Simulation summary

With HSE06+D3(BJ), we obtain for Ti2Pt2S3Se5 in Pm (+2.25% uniaxial strain along [001], other dimensions held) (remark: doubtful) a calculated minimum direct energy gap of 0.242 eV.

With r²SCAN+rVV10, we obtain for M-type LuTaO4 in C2/c (-0.5% uniaxial strain along [001]) a calculated minimum direct energy gap of 4.713 eV.

With HSE, we obtain for PbSnO3 in C2/m a calculated minimum direct energy gap of 3.111 eV. As measured, PbSnO3 (Fd-3m) has a band gap of 2.8 eV (powder, UV-vis diffuse reflectance).

With MS-B86bl, we obtain for SbTeSe in C2/m a calculated minimum direct energy gap of 0.396 eV.